Computed values

| Compound | Space group | Functional | Remark | Average volume per atom [Å³ per atom] | experiment |
|---|---|---|---|---|---|
| Cu3AsS3 | R3c | r²SCAN+rVV10 | - | 18 | - |
| Mn2V6Hf | C2/m | HSE06 | - | 13 | - |
| Al8CoFeCr2 | I4/mmm | HISS | not the ground state; doubtful | 13 | - |
| RhMoNbTa | P4mm | r²SCAN | - | 16 | - |
| BiIn2Ba | P4/mmm | r²SCAN+rVV10 | - | 32 | - |
| OsSc3C4 | Immm | r²SCAN | - | 12 | volume = 11.51 Å³/atom (293 K, diffraction) |
| MnCa2SbO6 | P-1 | r²SCAN+U | - | 12 | - |
| HfCs2F4I2 | I4/mmm | GGA-PBEsol | - | 33 | - |